Computed values

1. ScPd3Cu2 [Cmmm]: DFT-r2SCAN average volume per atom 14.5 Å³/atom
2. LiPb2B5O10 [P21/m]: DFT-r2SCAN average volume per atom 11.3 Å³/atom
3. InGa6P4Sb3 [Cm], +1% uniaxial strain parallel to [010]: DFT-r2SCAN average volume per atom 24.5 Å³/atom
4. MnFeCo16 [C2/m]: MACE-MPA-0 (machine-learned potential) average volume per atom 11.1 Å³/atom
5. Zn3Be3Se4S2 [I-42d]: DFT-r2SCAN average volume per atom 18.7 Å³/atom
6. CoNiCuSn2 [P3m1], biaxial ε∥ = +2%, (11-20) plane: HISS average volume per atom 15.6 Å³/atom
7. cubic Laves phase NdIr2: r2SCANh average volume per atom 18.5 Å³/atom [experiment: volume = 18.33 Å³/atom (diffraction)]
8. Cd8Se3Te5 [P3m1]: DFT-PBEsol average volume per atom 31.8 Å³/atom
9. Rb5NpF9 [Cmc2_1]: r2SCAN+U average volume per atom 19.5 Å³/atom
10. Y3ScS4 [Pm-3m]: optPBE-vdW average volume per atom 20.6 Å³/atom
11. FeCo2Rh [Pnma]: PET-OMat-S (machine-learned potential) average volume per atom 11.7 Å³/atom
12. KGeBrF2 [P21/m]: r2SCAN+rVV10 average volume per atom 23.2 Å³/atom